Simulation summary

1. monoclinic KCaBO3 in C2/m: DFT-r2SCAN volume 14.6 Å³ per atom
2. tetragonal Y4ZrAs5 in I4/m: DFT-r2SCAN mean interband ε2 from 800 to 2500 nm 5.2
3. rhombohedral Ca2Rh3Sb in R-3m: DFT-r2SCAN plasma frequency 3.48 eV, rms Fermi velocity 4.12 ×10⁵ m/s, resistivity times mean free path 18.3 ×10⁻¹⁶ Ω m², lowest plasma frequency 3.21 eV, highest plasma frequency 3.96 eV, resistivity times mean free path along best axis 16.1 ×10⁻¹⁶ Ω m²
4. monoclinic AuCl3 in P21/c: r2SCAN+D3 volume 26.2 Å³ per atom [experiment: volume = 26.81 Å³/atom (diffraction)]
5. HfZrO4 in P-4m2, Al_Hf: DFT-HSE06 transition level above valence band (+1/-1) 1.42 eV, transition level below conduction band (+1/-1) 4.54 eV
6. Y3Au2Zn3 in Cmcm, (010) surface, 10.3 Å film: DFT-PBEsol density of states within about 0.2 eV of the Fermi level 0.902 states/eV per atom
7. trigonal Cs3HF2 in P-3m1: r2SCAN+rVV10 electron mass (in the ab plane) 0.48 m_e, electron mass (along c) 0.80 m_e
8. tetragonal Sr2PtAg3Sn4 in P-4m2: DFT-r2SCAN plasma frequency 4.98 eV, rms Fermi velocity 7.38 ×10⁵ m/s, resistivity times mean free path 15.4 ×10⁻¹⁶ Ω m², lowest plasma frequency 2.97 eV, highest plasma frequency 5.73 eV, resistivity times mean free path along best axis 11.9 ×10⁻¹⁶ Ω m²